Calculated properties

vdW-DF-cx predicts that the lead manganese oxide Pb$_{2}$MnO$_{4}$ (P$\bar{4}$2$_{1}$c) has a m$_{spin}$(Mn) of 2.32 μ_B.
BLYP predicts that AlB2-type B$_{2}$Mn has a m$_{spin}$(Mn) of 2.36 μ_B. When it is measured, the ordered moment is 2.6 μB (powder, for Mn, neutron diffraction).
revPBE predicts that L21 GaMn$_{2}$V has a m$_{spin}$(Mn) of 1.47 μ_B and a m$_{spin}$(V) of 0.88 μ_B. As measured, it has an ordered moment of -1.28 μB (for Mn, 295 K, neutron diffraction at room temperature) and an ordered moment of 0.71 μB (for V, 295 K, neutron diffraction at room temperature).
BLYP gives pyrite-type MnTe$_{2}$ a m$_{spin}$(Mn) of 4.16 μ_B. Experiment gives it an ordered moment of 4.28 μB (for Mn, 4 K, neutron diffraction).
optB88-vdW gives the lanthanum copper manganese sulfide La$_{4}$Cu$_{6}$MnS$_{10}$ (P$\bar{1}$) a m$_{spin}$(Mn) of 4.16 μ_B.